Computed values

tetragonal Sc4AsS4 in #87 / r2SCAN meta-GGA / a: 8.352 angstrom / c lattice constant: 5.219 angstrom / density: 3.493 g/cc / mean nearest-neighbour distance: 2.592 angstrom
orthorhombic Pt3Ge2 in #63 / r2SCAN meta-GGA / a: 3.479 angstrom / lattice constant b: 12.24 angstrom / c lattice constant: 7.600 angstrom / density: 14.99 g/cc / mean nearest-neighbour distance: 2.567 angstrom / average distance between Ge and its 7 nearest neighbours: 2.594 angstrom
In2SnS in I-42d, +4.5% biaxial strain in the (001) plane / r2SCAN meta-GGA / a: 6.515 angstrom / c lattice constant: 12.12 angstrom / density: 4.914 g/cc / mean nearest-neighbour distance: 2.727 angstrom / minimum first-shell distance around Sn: 2.818 angstrom / maximum first-shell bond length around tin: 2.818 angstrom
trigonal Ag7Pd2 in #162, In(Ag) (next to 10 Ag and 2 Pd), 1-in-21 replacement / r2SCAN meta-GGA / a: 5.011 angstrom / c lattice constant: 6.945 angstrom / ⟨d⟩ from the doped site to its 12 NNs: 2.894 angstrom / change in average atomic volume: 0.940 %
1T-vanadium diselenide / revTPSS / a: 3.313 angstrom / c lattice constant: 6.347 angstrom; vs experimental value: a = 3.361, c = 6.101 Å (X-ray diffraction)
hexagonal Pt3B in #182, Se(B), 1-in-6 replacement / r2SCAN meta-GGA / a: 5.392 angstrom / c lattice constant: 4.579 angstrom / ⟨d⟩ from the doped site to its 6 NNs: 2.483 angstrom / change in average atomic volume: 5.241 %
CdI2-type hafnium diselenide / r²SCAN+D3(BJ) / a: 3.745 angstrom / c lattice constant: 6.198 angstrom / density: 7.422 g/cc / mean nearest-neighbour distance: 2.662 angstrom / average layer-to-layer distance: 6.198 angstrom; vs experimental value: a = 3.748, c = 6.159 Å (octahedral coordination), density = 7.46 g/cm³
Cr2SiO4 in Fddd / vdW-DF2 / a: 5.838 angstrom / lattice constant b: 10.096 angstrom / c lattice constant: 11.200 angstrom; vs experimental value: a = 5.7, b = 9.585, c = 11.165 Å (diffraction, on the paper's own axes)
hexagonal WNb2HfN4 in #187 / r2SCAN meta-GGA / a: 2.975 angstrom / c lattice constant: 11.20 angstrom / density: 11.69 g/cc / mean nearest-neighbour distance: 2.183 angstrom / shortest interatomic distance: 2.169 angstrom
alpha-copper indium diselenide / RPBE / a: 5.946 angstrom / c lattice constant: 11.964 angstrom; vs experimental value: a = 5.785, c = 11.56 Å (chalcopyrite, 298 K)
perovskite rubidium manganese fluoride / HSE06 hybrid DFT / a: 4.258 angstrom; vs experimental value: a = 4.24 Å
tetragonal CuIr4Y2P3 in #115 / r2SCAN meta-GGA / a: 4.042 angstrom / c lattice constant: 9.799 angstrom